Calculated properties

## trigonal CaBi2O6 in #162, on the lattice of SrBi2O6
HSE06 hybrid DFT results
calculated minimum direct band gap: 2.721 eV

## Rb2AmBr6 in C2/m
r2SCAN+rVV10 results
V/N: 34.4 Å³ per atom

## single-layer MoTe2/W(110)
r2SCAN+rVV10 results
rigid work of separation: 1.52 J m⁻²
interfacial spacing: 2.65 Å
work function Φ of the contact: 5.10 eV
vacuum level shift on adding the 2D layer: -0.835 eV

## zinc blende cadmium sulphide in #216
r2SCAN meta-GGA results
formation enthalpy: -0.81 eV per atom
measured: formation enthalpy = -148 kJ/mol (at 298 K, by oxide melt solution calorimetry)

## Pb4Hg3S6Se in R3m, at 1 GPa
r2SCAN meta-GGA results
lowest ω_opt(Γ) (< 0 if imaginary): -29.21 1/cm

## HfGe2(010)/AlGaN2(100) [wurtzite (11-20)] contact
r2SCAN+rVV10 with HSE06 band edges results
remark: this method failed a lab check: a barrier's change between two metals on one substrate
electron injection barrier: 1.11 eV
hole injection barrier: 3.27 eV

## tetragonal Li2TlAsTe4 in #121
DFT-LDA results
remark: doubtful: it relaxed to a cell whose proportions differ from the given one's by over 8%; without LO-TO splitting
highest-frequency Γ mode without LO–TO splitting: 361 1/cm

## monoclinic silicon disulfide in #14, S_{i} defect
HSE06 hybrid DFT results
charge-state transition level (+/0) referenced to the VBM: 0.63 eV
donor ionization energy (+/0): 3.45 eV
charge-state transition level (0/2-) referenced to the VBM: 3.49 eV
charge-state transition level (0/2-) under the CBM: 0.59 eV

## monoclinic Ga2PSb in #8
evGW0@r2SCAN results
calculated E_g: 1.21 eV

## orthorhombic antimony triselenide, In_{Sb} defect, site 4c at 0.36 0.25 0.96
r2SCAN+rVV10 with HSE06 band edges results
remark: further charges may be stable
relaxation energy for hole capture in charge state -2: 0.32 eV
average phonon energy for hole capture in charge state -2: 12 meV
S (Huang–Rhys, lower bound) for h⁺ capture at q = -2: 25.5

## güggenite (Cu2MgO3), at 300 K
r2SCAN meta-GGA results
upper cut-off frequency enclosing 50% of the integrated spectral thermal conductivity κ(ω): 64 1/cm
upper cut-off frequency enclosing 90% of the integrated spectral thermal conductivity κ(ω): 225 1/cm

## C4Br6 in C2/m
DFT-LDA results
remark: doubtful: it includes the strain energy of another functional's geometry
formation enthalpy: 0.26 eV per atom

## monoclinic Ba2SnSe2S2 in #11, holes
HSE06 + spin-orbit coupling results
S (300 K, doping 1e+18 cm⁻³): 475 μV K⁻¹
S (300 K, doping 1e+19 cm⁻³): 281 μV K⁻¹
S (300 K, doping 1e+20 cm⁻³): 117 μV K⁻¹
S (300 K, doping 1e+21 cm⁻³): 22 μV K⁻¹

## tetragonal KAuSe2 in #127
r2SCAN+rVV10 results
energy above the convex hull: 0.0 meV atom⁻¹
E_coh per atom: 3.22 eV per atom
calculated density: 6.09 g/cm³
DFT+SOC formation energy: -0.689 eV per atom

## orthorhombic C3H10CdCl2O2S in #33
r2SCAN+rVV10 results
band-gap shift per unit pressure: 34.8 meV/GPa
calculated band gap volume deformation potential: -0.49 eV
calculated direct-gap volume deformation potential a_V: -0.48 eV
bulk modulus B: 14.2 GPa

## monoclinic KLi3Cu4F12 in #12
r2SCAN meta-GGA results
formation enthalpy: -2.34 eV per atom